Task: estimate the HSE06 result for the magnesium vanadium oxide MgVO2 (#83).
Answer: calculated band-gap energy 2.89 eV

Q: What does r²SCAN give for ScTi4Co5 (P4/mmm)?
A: The calculated band-gap energy is 0.00 eV.

Task: estimate the r²SCAN result for MnFe8P (P63/mmc).
Answer: calculated band-gap energy 0.00 eV

Measurements on Cr3Rh (A15, Pm-3n) find a band gap of 0 eV (a metal, no gap).
Task: estimate the HSE12 result for Cr3Rh (Pm-3m).
Answer: calculated band-gap energy 0.00 eV

Task: estimate the PBEsol result for the mercury zinc sulfide Hg5Zn2S7 (#119).
Answer: calculated band-gap energy 0.00 eV

Task: estimate the HSE06 result for W4S2TeSe5 (Cm).
Answer: calculated band-gap energy 1.19 eV

Task: estimate the HSE06 result for the potassium cerium terbium sulfide K3CeTb2S6 (#12) (remark: 4f levels left out).
Answer: calculated band-gap energy 2.91 eV

Task: estimate the r²SCAN result for intermetallic Sc4PdAl12 (#229).
Answer: calculated band-gap energy 0.00 eV

Q: What does HSE06 give for InZnAsTe (#160)?
A: The calculated band-gap energy is 0.91 eV.

Q: What does HSE12s give for the indium rhodium silicide InRh2Si (#123) (on the lattice of MgRh2Si)?
A: The calculated band-gap energy is 0.00 eV.

Task: estimate the HSE06 result for a random alloy of In0.75Ga0.25Se (#160).
Answer: calculated band-gap energy 1.29 eV

Task: estimate the r²SCAN result for Ba7B30 (P4/mmm).
Answer: calculated band-gap energy 0.00 eV

Q: What does HSE06 give for the barium manganese gallium telluride Ba2MnGaTe5 (#36)?
A: The calculated band-gap energy is 0.00 eV.

Task: estimate the HSE06 result for ZrTeO5 (#14).
Answer: calculated band-gap energy 4.23 eV

Q: What does HSE06 give for HgCd4SeTe4 (#107)?
A: The calculated band-gap energy is 0.00 eV.

Task: estimate the HSEsol result for Sn2CdMgP2As2 (#1).
Answer: calculated band-gap energy 1.26 eV

Task: estimate the HSE06 result for HfVN2 (Pmmn) (remark: not the ground state; doubtful).
Answer: calculated band-gap energy 0.00 eV

Q: What does HSE06 give for the nickel indium nitride Ni6In2N (#225)?
A: The calculated band-gap energy is 0.00 eV.

Task: estimate the r²SCAN result for GaGe3N5 (#6) (no spin).
Answer: calculated band-gap energy 0.00 eV

Task: estimate the HSE06 result for intermetallic MgZr3 (#59).
Answer: calculated band-gap energy 0.00 eV

Q: What does HISS give for Li4K2PSb (#25)?
A: The calculated band-gap energy is 1.59 eV.

Task: estimate the HSE06 result for SrCs3Ge2Cl9 (#164).
Answer: calculated band-gap energy 3.28 eV

Q: What does optB86b-vdW give for intermetallic MgAgZn2 (#139)?
A: The calculated band-gap energy is 0.00 eV.

Task: estimate the PBEsol result for Sc3HfZr2Ir6 (C2/m).
Answer: calculated band-gap energy 0.00 eV

Experiment gives Fe2Sr3O5Cl2 (I4/mmm) a band gap of 2.2 eV (ellipsometry).
Task: estimate the HSE06 result for Fe2Sr3O5Cl2 (#139).
Answer: calculated band-gap energy 3.66 eV

Task: estimate the mTASK result for ilmenite FeTiO3 (R-3) (on the r2SCAN+U structure).
Answer: calculated band-gap energy 0.95 eV

Q: What does r²SCAN give for the thorium manganese boride ThMnB2 (#62)?
A: The calculated band-gap energy is 0.00 eV.

As measured, PbO (tetragonal, P4/nmm) has a band gap of 1.9 eV (indirect).
Q: What does r2SCAN+rVV10 give for the lead oxide PbO (#62)?
A: The calculated band-gap energy is 2.05 eV.

Q: What does HSE06 give for the cobalt rhodium telluride CoRhTe4 (#10)?
A: The calculated band-gap energy is 0.00 eV.

Q: What does HSE06 give for the strontium copper arsenide SrCuAs (#194)?
A: The calculated band-gap energy is 0.53 eV.

Q: What does HSE06 give for Ba2Ca2Zn2AsPBi2 (Cm) (at 3 GPa)?
A: The calculated band-gap energy is 0.68 eV.

Q: What does HSE06 give for the rubidium lithium palladium chloride RbLiPdCl6 (#149)?
A: The calculated band-gap energy is 2.82 eV.